YTiWIr2 intermetallic (I-4m2) | PBEsol+DMFT | electronic specific heat coefficient: 9.255 mJ/(mol K²)
HfMgTi2Bi2 (I4mm) | PBEsol+DMFT | electronic specific heat coefficient: 9.030 mJ/(mol K²)
epsilon-Co (P4132), (001)-plane biaxial strain: -2.4% | PBEsol+DMFT | electronic specific heat coefficient: 15.36 mJ/(mol K²) [experimental value: unstrained Co (P63/mmc): Sommerfeld coefficient = 4.73 mJ/(mol K²) (low-temperature specific heat)]
vanadium silicide VSi2 (I4/mmm) | PBEsol+DMFT | electronic specific heat coefficient: 3.309 mJ/(mol K²) [experimental value: VSi2 (P6222): Sommerfeld coefficient = 6.06 mJ/(mol K²) (low-temperature specific heat)]
MnGa4 intermetallic (Im-3m), (110)-plane biaxial strain: +2% | PBEsol+DMFT (remark: not the ground state) | electronic specific heat coefficient: 18.540 mJ/(mol K²) [experimental value: MnGa4 (Im-3m): Sommerfeld coefficient = 9.15 mJ/(mol K²) (at low temperatures, by relaxation calorimetry, on several crystals glued together)]
MnFe2Ni intermetallic (I4/mmm) | PBEsol+DMFT | electronic specific heat coefficient: 60.92 mJ/(mol K²)
Ru2HfGe2 (I4/mmm) | PBEsol+DMFT | electronic specific heat coefficient: 4.070 mJ/(mol K²)
ordered Hf0.5Zr0.5Mn2 (F-43m), uniaxial strain ∥ [110]: +1% | PBEsol+DMFT | electronic specific heat coefficient: 26.640 mJ/(mol K²)
Ni4CuAu (P-3m1), 2 + 2 superlattice | PBEsol+DMFT | electronic specific heat coefficient: 99.60 mJ/(mol K²)
La4Pd2Zn2BC (I4/mmm) | PBEsol+DMFT | electronic specific heat coefficient: 15.15 mJ/(mol K²)
NiV2S4 (C2/m), (001) surface, 10.4 Å film | PBEsol+DMFT | electronic specific heat coefficient: 23.310 mJ/(mol K²)
antiperovskite InCo3N | PBEsol+DMFT | electronic specific heat coefficient: 36.730 mJ/(mol K²)